First-principles data

compound & space group & case & method & result & experimental value \\
\hline
SbPO$_{2}$Cl$_{6}$ & P2$_{1}$/c, no. 14 & - & HSE06 & computed lowest direct bandgap 3.75 eV; computed E$_{g}$^SOC 3.76 eV; computed direct gap E$_{g}$,dir with spin-orbit coupling included 3.76 eV & - \\
Tl3TaS4 & I-43m & on the r2SCAN+rVV10 structure & TASK & computed lowest direct bandgap 3.60 eV & band gap 2.7 eV (optical absorption edge) \\
ordered Ga$_{0.2}$Al$_{0.8}$Sb & Imm2, no. 44 & - & r2SCAN+rVV10 & computed lowest direct bandgap 1.52 eV & Ga0.2Al0.8Sb (alloy, F-43m): band gap 1.49 eV (300 K, cast ingot, p-type 8.6e17 to 2.8e18 cm-3, optical) \\
CsH3Se2O8 & P21/c & - & r2SCAN & computed lowest direct bandgap 4.70 eV & - \\
CsSbSe$_{2}$ & P2$_{1}$/c, no. 14 & - & PBE0 & computed lowest direct bandgap 2.83 eV & - \\
sternbergite (Fe$_{2}$AgS$_{3}$) & - & - & r2SCAN & computed lowest direct bandgap 0.95 eV & - \\
KGaP4O12 & C2/m & - & HSE06 & computed lowest direct bandgap 6.80 eV; computed E$_{g}$^SOC 6.80 eV & - \\
BaAgBiS3 & P21/m & - & HSE06 & computed lowest direct bandgap 1.99 eV; computed E$_{g}$^SOC 1.36 eV; computed direct gap E$_{g}$,dir with spin-orbit coupling included 1.41 eV & - \\
TaSBr & F$\bar{4}$3m, no. 216 & - & HSE06 & computed lowest direct bandgap 1.21 eV & - \\
K$_{3}$AcB$_{2}$O$_{6}$ & P$\bar{3}$m1, no. 164 & - & HSE06 & computed lowest direct bandgap 4.38 eV; computed E$_{g}$^SOC 4.39 eV; computed direct gap E$_{g}$,dir with spin-orbit coupling included 4.39 eV & - \\
Tl2Cr2US6 & C2/m & - & HSE06 & computed lowest direct bandgap 1.54 eV & - \\
Ag$_{2}$GeTeS$_{2}$ & Cc, no. 9 & - & HSE06 & computed lowest direct bandgap 1.39 eV & - \\
Eu$_{2}$SeBr$_{2}$ & P$\bar{3}$m1, no. 164 & - & HSE06 & computed lowest direct bandgap 2.07 eV & - \\
rock-salt AgF & Fm-3m & - & HSEsol & computed lowest direct bandgap 2.90 eV & smallest direct gap 4.63 eV (single crystal, direct transition at zone centre) \\
CuK$_{2}$CsGe$_{4}$ & Pnma, no. 62 & - & HSE06 & computed lowest direct bandgap 0.82 eV; computed E$_{g}$^SOC 0.81 eV & - \\
Sn2GeSi & I-42d & - & GW (G₀W₀@r2SCAN) & computed lowest direct bandgap 0.50 eV; QP renormalization factor Z$_{VBM}$ 0.75; Z$_{CBM}$ 0.75; computed E$_{g}$^SOC 0.39 eV; computed direct gap E$_{g}$,dir with spin-orbit coupling included 0.39 eV & - \\
LiGeS & P$\bar{3}$m1, no. 164 & - & HSE06 & computed lowest direct bandgap 0.41 eV; computed E$_{g}$^SOC 0.33 eV; computed direct gap E$_{g}$,dir with spin-orbit coupling included 0.33 eV & - \\
1T-ZrS2 & P-3m1 & on the r2SCAN+rVV10 structure & QSGW & computed lowest direct bandgap 2.86 eV & - \\
KPH$_{2}$S$_{4}$ & I222, no. 23 & - & HSE06 & computed lowest direct bandgap 3.86 eV; computed E$_{g}$^SOC 3.51 eV & - \\
HfSc$_{2}$O$_{5}$ & Cmc2$_{1}$, no. 36 & - & HSE06 & computed lowest direct bandgap 6.58 eV & - \\
MnTiGeO5 & P-1 & - & r2SCAN+U & computed lowest direct bandgap 1.91 eV; computed E$_{g}$^SOC 1.90 eV & - \\
Bi$_{2}$PbF$_{8}$ & C2/m, no. 12 & - & HSE06 & computed lowest direct bandgap 5.80 eV; computed E$_{g}$^SOC 4.89 eV; computed direct gap E$_{g}$,dir with spin-orbit coupling included 4.99 eV & - \\
WNbO$_{5}$ & P$\bar{1}$, no. 2 & - & HSEsol & computed lowest direct bandgap 1.27 eV; ρ 7.27 g/cc & - \\
InAsO$_{3}$ & Pnma, no. 62 & - & PBE0 & computed lowest direct bandgap 4.20 eV; computed E$_{g}$^SOC 4.05 eV; ρ 6.33 g/cc; ΔE vs. competing phases 68 meV atom⁻¹ & - \\
InYBr$_{6}$ & C2, no. 5 & - & HSE06 & computed lowest direct bandgap 3.80 eV; computed E$_{g}$^SOC 3.71 eV & - \\
pseudobrookite Ti$_{2}$MgO$_{5}$ & - & - & HSE06 & computed lowest direct bandgap 4.53 eV & band gap 3.4 eV (pseudobrookite) \\
NaOH·H$_{2}$O & Pbca, no. 61 & - & HSE06 & computed lowest direct bandgap 6.28 eV; computed E$_{g}$^SOC 6.26 eV & - \\
UOCl2 & Pbam & - & HSE06 & computed lowest direct bandgap 2.74 eV & - \\
CdTaBF$_{10}$ & P2$_{1}$/c, no. 14 & - & HSE06 & computed lowest direct bandgap 8.32 eV; computed E$_{g}$^SOC 8.24 eV; computed direct gap E$_{g}$,dir with spin-orbit coupling included 8.24 eV & - \\
zinc blende BeS & - & geometry optimized with r2SCAN & HSE06 with spin-orbit coupling & computed lowest direct bandgap 6.77 eV & - \\
KScP2O7 & P21/c & - & r2SCAN & computed lowest direct bandgap 5.61 eV & - \\
WGaBaO$_{5}$ & C2/c, no. 15 & - & HSE06 & computed lowest direct bandgap 1.48 eV & - \\